DFT results

In experiments on SrWO4 (I41/a), the formation enthalpy is -393 kcal/mol (298 K). According to optB86b-vdW, scheelite strontium tungstate has a formation energy of -2.84 eV/atom. According to r²SCAN, La2IrI2 (R-3m) has a formation energy of -1.36 eV/atom. According to r²SCAN, Hf2Pt2GaSb (I-42d) has a formation energy of -1.08 eV/atom. At the r²SCAN level, SrRhGe3 (I4mm) shows a formation energy of -0.60 eV/atom. According to r2SCAN+U, CaW2O(PO4)2 (Pnma) has a formation energy of -2.43 eV/atom. At the r2SCAN+rVV10 level, RbLi2(NH2)3 (Cmcm) shows a formation energy of -0.54 eV/atom. At the PBEsol level, InAg2Sn4 (C2/m) shows a formation energy of 0.03 eV/atom. At the SevenNet-l3i5 (machine-learned potential) level, Ta8Re (I4/mmm) shows a formation energy of -0.11 eV/atom. According to MS-PBEl, LaPtAuPb2 (P4/nmm) has a formation energy of -0.56 eV/atom. According to r²SCAN, Zr2NbRu5Si2 (P4/mbm) has a formation energy of -0.72 eV/atom. At the r²SCAN level, Sr3ZnSi2 (P21/c) shows a formation energy of -0.41 eV/atom. At the r²SCAN level, V3C (Cmcm) shows a formation energy of -0.40 eV/atom. According to r2SCAN+SOC, Hf8C2N3 (C2/m) (remark: doubtful: it includes the strain energy of another functional's geometry) has a formation energy of -1.23 eV/atom. According to r²SCAN, Zr8N9 (P-31m) has a formation energy of -1.89 eV/atom. At the r2SCAN+U level, Cu3TiBr2F6 (C2/m) shows a formation energy of -2.04 eV/atom. At the r2SCAN+U level, Sr2NiF7 (P21/c) shows a formation energy of -3.32 eV/atom. At the r2SCAN+rVV10 level, La3YBi4 (Cmmm) (remark: doubtful: it includes the strain energy of another functional's geometry) shows a formation energy of -1.24 eV/atom. As measured, B2S3 (P21/c) has a formation enthalpy of -60.4 kcal/mol (298.15 K, crystalline). At the r2SCAN+D3 level, monoclinic boron sulfide shows a formation energy of -0.48 eV/atom. At the r2SCAN+rVV10 level, C8H9BrO2 (Pnma) shows a formation energy of -0.20 eV/atom. At the LDA level, SrBi2S4 (R-3m) shows a formation energy of -1.11 eV/atom. At the r²SCAN level, Sc4Pt5Cu (P4/mmm) shows a formation energy of -1.14 eV/atom. At the r²SCAN level, Sr2Pd2Sn (Fdd2) shows a formation energy of -0.79 eV/atom. According to r²SCAN, HgBe4TeSe3 (P3m1) has a formation energy of -0.65 eV/atom. At the r²SCAN level, MoSi (Cmcm) shows a formation energy of -0.33 eV/atom. According to r²SCAN, Ta4Ir5Ga (Pmmm) has a formation energy of -0.61 eV/atom. At the r2SCAN+rVV10 level, HfZrTiSe6 (P3m1) (remark: doubtful: it includes the strain energy of another functional's geometry) shows a formation energy of -1.46 eV/atom. At the PBEsol level, NbVAl6 (P4/mmm) shows a formation energy of -0.35 eV/atom. According to r2SCAN+rVV10, Ni3Cu7 (R-3m) has a formation energy of 0.01 eV/atom. Measurements on Bi8Te9 (R-3m) find a formation enthalpy of -286.9 kJ/mol, or -0.1749 eV/atom (powder, 298 K, EMF of concentration cells). At the r2SCAN+rVV10 level, Bi8Te9 (R-3m) shows a formation energy of -0.24 eV/atom. According to r²SCAN, Ag3CuO2 (R-3m) has a formation energy of -0.26 eV/atom. At the BEEF-vdW level, In2Al4P3Sb3 (P3m1) shows a formation energy of -0.23 eV/atom. At the LDA level, sulfur dioxide (Aea2) (remark: doubtful: it includes the strain energy of another functional's geometry) shows a formation energy of -1.25 eV/atom.